[DFT (PBEsol)] TaRe (P4/nmm): ρ_calc = 19.08 g/cc, mean nearest-neighbour (NN) spacing = 2.724 Å, unit cell dimension a = 3.161 Å, lattice parameter c = 6.397 Å, average Re-site bond length (8 nearest neighbors) = 2.732 Å
[DFT (PBEsol)] HfMoN2 (P-6m2): lowest zone-center optical phonon frequency (negative if imaginary) = 95.85 1/cm
[isotropic Eliashberg theory in PBEsol] Nb6CO2 (P-31m): isotropic Eliashberg Tc = 4.3 K
[r2SCAN meta-GGA] Mg3ZnO4 (Pmn21): atomic volume = 12 Å^3/atom
[DD-r2SCANH with spin-orbit coupling] beta-GaO(OH) (Pmn21): lowest direct band-to-band transition energy minus band gap in DD-r2SCANH = 0.00 eV
[r2SCAN meta-GGA] Li2BaPb (Pmmn): ρ_calc = 5.09 g/cc, formation energy with respect to competing phases = -35 meV/atom, atomisation energy per atom = 2.54 eV/atom, density of states at the Fermi level = 0.08 per eV per atom
[revPBE+D3(BJ)] α-alane (AlH3), P = 15 GPa: calculated electronic band gap = 2.9 eV; vs observed: AlH3 (R-3c) at ambient pressure: optical gap 3.72 eV (powder, UV-vis diffuse reflectance absorption edge)
[HSE06 hybrid DFT] cubic perovskite RbHgF3: calculated smallest valence-to-conduction band separation at the same k-point = 5.28 eV
[r2SCAN+rVV10] CaZn2P2 (P-3m1): atomic volume = 19 Å^3/atom; vs observed: volume 19.31 Å³/atom (diffraction)
[DFT (PBEsol)] Nb6GaTe (Pm-3): ρ_calc = 9.04 g/cc, density of states at the Fermi level = 1.22 per eV per atom
[r2SCAN meta-GGA] Yb2InPb2 (Cmmm): E_form = -0.5 eV/atom
[GFN1-xTB (tight binding)] wurtzite GeC (P63mc), P = 4.5 GPa: harmonic mean of the directional hole effective masses = 0.603 m0